DFT results

r2SCAN gives Au₂Ga₂Bi in I4/mmm a permittivity at 633 nm (ε1) of -18 and a permittivity at 633 nm (ε2) of 23.
r2SCAN+rVV10 gives potassium calcium chloride (KCaCl₃) in Cmcm an energy above hull of 0.0 meV/atom, a cohesive energy of 4.05 eV/atom and a density of 2.29 g/cm³. When KCaCl3 (chlorocalcite (orthorhombic), Pnma) is measured, the density is 2.16 g/cm³.
r2SCAN gives Pd₁₂PtCu₃ in P4/mmm a magnetisation of 0.14 T and a spin polarisation at Fermi level of -26 %.
r2SCAN gives Ba₄Pd₃Cu in Pmm2 a nearest neighbours (Pd–Cu) of 2.65 Å, a nearest neighbours (Pd–Pd) of 2.92 Å, a nearest neighbours (Ba–Pd) of 3.20 Å and a nearest neighbours (Ba–Cu) of 3.23 Å.
r2SCAN predicts that W₂CoPt in I4/mmm has a log moment slope with log volume of 2.83 and a hydrostatic bulk modulus of 281 GPa.
r2SCAN predicts that Rh7Sn3 in C2/m (+3% uniaxial strain along [010]) has a volume of 15.6 Å³/atom.
r2SCAN+rVV10 gives C₃₀H₁₂F₆N₂O₂S₄ in P1̄ an electrons per atom (filled shells, N 2p) of 3.5, a band centre from the valence band top (filled shells, N 2p) of -3.83 eV, an electrons per atom (filled shells, S 3p) of 3.7, a band centre from the valence band top (filled shells, S 3p) of -3.88 eV, an electrons per atom (filled shells, F 2p) of 5.1 and a band centre from the valence band top (filled shells, F 2p) of -6.17 eV.
r2SCAN+rVV10 gives CsPdCl₃ in Ibam a mean electron effective mass of 4.40 m_e.
r2SCAN+rVV10 predicts that electron self-trapping in barium trisulfide (BaS₃) in P4̄2₁m has a trapping energy of 0.35 eV, a level below conduction band of 1.46 eV, a distortion energy of 1.11 eV and a hopping barrier of 0.35 eV.
r2SCAN predicts that Ni2ZnGa4 in R-3m has a volume of 15.5 Å³/atom.
r2SCAN with HSE06's shift predicts that amorphous Sn64Ga36 oxide (remark: a learned potential made the glass) has a refractive index at 633 nm of 2.019.
r2SCAN+D3(BJ) predicts that VSn₂SSe₅ in P3m1 (keeping the TaSn₂SSe₅ lattice) has a net magnetic moment of 0.11 μB/atom.
r2SCAN gives ZrTa₂Ru₂ in Cmcm a mean interband ε2 from 800 to 2500 nm of 44.
r2SCAN+rVV10 gives Tb₅Sb₃ in P6₃/mcm an electrons per atom (filled shells, Tb 5d) of 2.3, a band centre from the Fermi level (filled shells, Tb 5d) of -1.96 eV, an electrons per atom (filled shells, Sb 5s) of 1.5, a band centre from the Fermi level (filled shells, Sb 5s) of -9.89 eV, an electrons per atom (filled shells, Sb 5p) of 3.7 and a band centre from the Fermi level (filled shells, Sb 5p) of -3.15 eV.
r2SCAN+rVV10 predicts that Li4Zr3O8 in P2/c has a volume of 10.7 Å³/atom.
r2SCAN predicts that Cs₂Ti(IO₃)₆ in R3̄ (at 300 kelvin) has a cubic forces at classical thermal displacements percent of harmonic of 17, a four phonon percent of heat carrying phonons scattering of 13 and a tunnelling percent of conductivity of 33.
AMSET without the carriers' screening of phonons (r2SCAN's bands fitted to HSE06's, with spin-orbit coupling) predicts that CsCu₃O₂ in P3̄m1 (temperature: 900, bands: hse06, carriers: electrons, doping: 19) has a mobility of electrons at 900 K by AMSET of 3 cm²/(V s), a mobility of electrons at 900 K by AMSET along the second-best axis of 3 cm²/(V s), a share of polar phonons in the pure crystal's scattering of electrons at 900 K of 99 %, a rate at which polar phonons scatter electrons in the pure crystal at 900 K of 851.2 per ps, a mobility with 10¹⁹ electrons per cm³ at 900 K by AMSET of 3 cm²/(V s) and a conductivity with 10¹⁹ electrons per cm³ at 900 K by AMSET of 4 S/cm.
r2SCAN+rVV10 gives Rb2KGaAs2 in Ibam an electrons per atom (filled shells, Rb 4p) of 6.0, a band centre from the valence band top (filled shells, Rb 4p) of -12.11 eV, an electrons per atom (filled shells, K 3p) of 6.0, a band centre from the valence band top (filled shells, K 3p) of -14.73 eV, an electrons per atom (filled shells, Ga 4s) of 1.1 and a band centre from the valence band top (filled shells, Ga 4s) of -6.09 eV.
r2SCAN gives ZrPdZn in Cmcm (remark: metallic, and in good metals electrons carry most of the heat) a bulk over shear modulus of 3.13, a longitudinal sound speed of 4.90 km/s, a transverse sound speed of 2.32 km/s, a mean sound speed of 2.61 km/s, a Debye temperature of 301 K and a minimum lattice thermal conductivity of 0.80 W/(m K).
r2SCAN with HSE06 band edges predicts that cadmium replacing carbon in 4H-silicon carbide (2b position, fractional coordinates 1/3, 2/3, 0.44) (remark: further charges may be stable) has an emission width at 300 K (electron capture at charge +2) of 0.32 eV.
r2SCAN+rVV10 gives Ba₂ScP₂ in Ibam a volume of 30.1 Å³/atom.
r2SCAN+rVV10 gives TlSn₅Br₁₂ in C2/m a computed whole band gap of the insulating spin of 1.93 eV.
HSE06 predicts that Al5N2P3 in R3m (-2.4% uniaxial strain along [11-20]) has a volume of 15.9 Å³/atom.
BEEF-vdW predicts that trinickel boride (Ni₃B) in Pnma has a volume of 9.6 Å³/atom. Experiment gives Ni3B (Pnma) a volume of 9.48 Å³/atom (293 K, diffraction).